- Al2O3 (R-3c, hexagonal axes, Z = 6, diffraction): unit cell volume (measured) 255 Å³
- BaMo2P2O12 (P21/c, Z = 2, diffraction): unit cell volume (measured) 451.7 Å³
- C8H19AlCl2N2 (P21, Z = 2, 100 K, diffraction): unit cell volume (measured) 627.9 Å³
- La3NiGaS7 (P63, Z = 2, powder XRD): unit cell volume (measured) 533.1 Å³